Calculated properties

1. Ca2AgZn4Ge3 (space group P-4m2): r2SCAN bulk modulus 71 GPa
2. BaSrGeS4 (space group No. 11): r2SCAN+rVV10 bulk modulus 38 GPa
3. Co(VO)2(PO4)2·4H2O (space group No. 2): r2SCAN+U bulk modulus 80 GPa
4. La2Y3 (space group R-3m): r2SCAN bulk modulus 32 GPa
5. Ba4Mg3Al (space group No. 123): PBEsol bulk modulus 20 GPa
6. Y2Mn2Ga2C (space group No. 12): r2SCAN bulk modulus 85 GPa
7. Pd7Se2 (space group P21/c): r2SCAN+rVV10 bulk modulus 155 GPa
8. KBa2InBr6 (space group R3): MACE-MPA-0 (machine-learned potential) bulk modulus 16 GPa
9. Nb14VMo (space group No. 123): r2SCAN bulk modulus 174 GPa
10. YPdIn2 (space group No. 107): r2SCAN bulk modulus 90 GPa
11. BaRh2AsP (space group No. 63): r2SCAN bulk modulus 86 GPa
12. CoIrCuSi (space group No. 216): r2SCAN bulk modulus 228 GPa
13. Tl3PbCl5 (space group No. 76): r2SCAN+rVV10 bulk modulus 26 GPa
14. YTaN2O (space group No. 26): HSE06 bulk modulus 184 GPa
15. stannous oxide (space group No. 146): r2SCAN+rVV10 bulk modulus 35 GPa [measured: SnO (P4/nmm): bulk modulus 35 GPa (powder, energy-dispersive X-ray diffraction under pressure)]
16. MgMnSe2 (space group Cm): PET-OMat-S (machine-learned potential) (remark: not the ground state) bulk modulus 46 GPa